Computed values

1. LaPd2F8 (C2/m, monoclinic): DFT-HSE06 max abs(m) in Pd atomic spheres 0.38 Bohr magnetons
2. Y2Cr2S5 (Pca21, orthorhombic): r²SCAN+rVV10 theoretical Eg 0.40 eV
3. LiYSe2 (R-3m, rhombohedral): DFT-r2SCAN V/N 23.2 Å3/atom
4. CrNi9Si2 (P4/mmm): DFT-r2SCAN V/N 10.6 Å3/atom
5. Fe4MnCoPt4Ni2 (P4mm, tetragonal), 1/1 SL: DFT-PBEsol V/N 12.7 Å3/atom
6. AgZnGaS3 (Cm, monoclinic): DFT-r2SCAN energy separation ΔE to the next valence band 0.49 eV
7. Rb4ThMo4O16 (C2/c, monoclinic), O interstitial: DFT-HSE06 (2+/+) charge transition level above the VBM 0.22 eV, (2+/+) charge transition level below the CBM 4.93 eV, (+/0) charge transition level above the VBM 1.44 eV, donor ionization energy (+/0) 3.71 eV, (0/2-) charge transition level above the VBM 3.15 eV, (0/2-) charge transition level below the CBM 1.99 eV
8. Mg2RhAu (Fm-3m, cubic), (110) face, 4.5 Å thick: DFT-PBEsol surface energy σ 1.21 J/m^2
9. Gd5Te7 (P-1), (-112) surface: DFT-r2SCAN surface energy σ 0.39 J/m^2
10. CsRb2InAs2 (Ibam): r²SCAN+rVV10 EFG Vzz (As) -16.0 ×10²¹ V/m², electric field gradient asymmetry η at the arsenic nucleus 0.21, abs(CQ) for As 120 MHz, highest NQR transition frequency for As 60.4 MHz
11. cubic TiC(100) with a monoclinic Sr2Ru3O10(110) overlayer: r²SCAN+rVV10 ideal work of separation 2.37 J/m^2, shortest film–substrate distance 1.36 Å, contact potential difference Φ(Sr2Ru3O10) − Φ(TiC) 0.666 eV
12. W9C4 (R32, rhombohedral): linear response in r²SCAN λ 0.62
13. AsOF (P21, monoclinic): r²SCAN and r²SCAN+rVV10 static dielectric constant ε0 5.2
14. MnNb4C2S4 (P2/m, monoclinic): DFT-r2SCAN DOS(EF) 0.29 per eV per atom
15. TaPd6Cu (P4/mmm, tetragonal): DFT-r2SCAN partial DOS of Ta 5d states at EF per eV and Ta atom 0.57, partial DOS of Pd 4d states at EF per eV and Pd atom 0.60, partial DOS of Cu 3d states at EF per eV and Cu atom 0.35
16. eta-carbide W3Ni3C: DFT-r2SCAN average W vibrational frequency ωav 130 1/cm, average Ni vibrational frequency ωav 237 1/cm, average C vibrational frequency ωav 576 1/cm
17. Ni12GaSi3 (P4/mmm): DFT-r2SCAN partial DOS of Ni 3d states at EF per eV and Ni atom 0.71, partial DOS of Ga 4s states at EF per eV and Ga atom 0.018, partial DOS of Ga 4p states at EF per eV and Ga atom 0.047, partial DOS of Si 3p states at EF per eV and Si atom 0.061
18. BaBe2H6 (C2/c, monoclinic): DFT-r2SCAN electron mass 4° off the a-axis 0.30 m0, me* at 4° from the ab-plane normal 0.62 m0, electron effective mass me* along the b direction 1.4 m0
19. Fe3ReO8 (C2, monoclinic): DFT-r2SCAN B0 89 GPa
20. ScRuPdAl (Pmmm, orthorhombic): DFT-r2SCAN CIELAB lightness L* 77, CIELAB a* -1, CIELAB b* 6, CIELAB chroma C* 6
21. MgScCo4B4 (P4/mmm, tetragonal), neutral B on the Co site, supercell size: 40 atoms: DFT-r2SCAN avg. 1NN radial relaxation around the defect (+ outward, − inward) -0.025 Å, largest host-atom relaxation distance 0.075 Å
22. wolframite-type NiMoO4 (P2/c, monoclinic), Li dopant on a Ni site, 25% Li-doped: DFT-PBEsol (remark: not the ground state) theoretical energy gap between occupied and unoccupied states 0.000 eV, theoretical largest energy gap near the Fermi level 0.463 eV; vs observed: undoped NiMoO4 (P2/c): band gap 1.7 eV (polycrystal, 295 K, optical reflectance edge)
23. TaMnPd6 (P4/mmm, tetragonal): rVV10 net magnetic moment μ 0.56 μ_B/atom
24. Ca2ScInO5 (Cmc21, orthorhombic): DFT-HSE06 theoretical minimum direct band gap 4.62 eV, theoretical Eg (with SOC) 4.31 eV
25. La2Au2Zn (C2/m, monoclinic): DFT-r2SCAN density of states at the Fermi energy including spin-orbit interaction 0.86 per eV per atom
26. BaAgF4 (I4/mcm, tetragonal): DFT-r2SCAN TN 5.9 K, mean-field ordering temperature 7.4 K, TCW -7.3 K, energy span of the magnon dispersion 5.3 meV, maximum magnon velocity 3.3 km/s, lowest spin-wave speed c_min 1.6 km/s
27. Hf4Co2Ni2Si5Ge3 (Cm): DFT-r2SCAN heat of formation -0.48 eV atom⁻¹
28. MgGeAs2 (I-42d, tetragonal): RPBE C adsorption energy (RPBE) 3.48 eV
29. SrRuRhAs2 (I-4m2, tetragonal): DFT-r2SCAN partial DOS of Sr 4d states at EF per eV and Sr atom 0.41, partial DOS of Ru 4d states at EF per eV and Ru atom 0.46, partial DOS of Rh 4d states at EF per eV and Rh atom 0.27, partial DOS of As 4s states at EF per eV and As atom 0.017, partial DOS of As 4p states at EF per eV and As atom 0.22
30. La3Fe2Ru4 (P-1, triclinic): DFT-r2SCAN partial DOS of La 5d states at EF per eV and La atom 0.40, partial DOS of La 4f states at EF per eV and La atom 0.071, partial DOS of Fe 3d states at EF per eV and Fe atom 0.62, partial DOS of Ru 4d states at EF per eV and Ru atom 1.08
31. W2MoSe4S2 (P3m1, trigonal): DFT-r2SCAN n (E ⊥ c) 3.767, refractive index for light polarized along the c axis 2.316
32. HfTi2N (Cmmm, orthorhombic): DFT-PBEsol B0 157 GPa